Simulation summary

crystal, space group, system, theory, remark, result, experimental value
AuAgSe₂, "C2/m, no. 12", at the lattice parameters of AgAuS₂, HISS, doubtful, calculated smallest direct gap 1.762 eV, -
TiBa₂GeO₆, "P4/mmm, no. 123", at the lattice parameters of Ba₂ZrGeO₆, GW (G₀W₀@HSE06), -, calculated smallest direct gap 3.889 eV; median energy of the optical transitions 9.371 eV, -
wurtzite ZnTe, "P6₃mc, no. 186", [0001]–[11̄00] shear strain: +2.25%, DD-RSH-CAM, -, calculated smallest direct gap 2.457 eV, "ZnTe (P63mc): band gap = 2.3 eV (nanostructure, micro-photoluminescence of single nanowires at room temperature)"
BiZn₂Ba₄AsSb₂, "Pm, no. 6", -, HSE06, -, calculated smallest direct gap 0.806 eV, -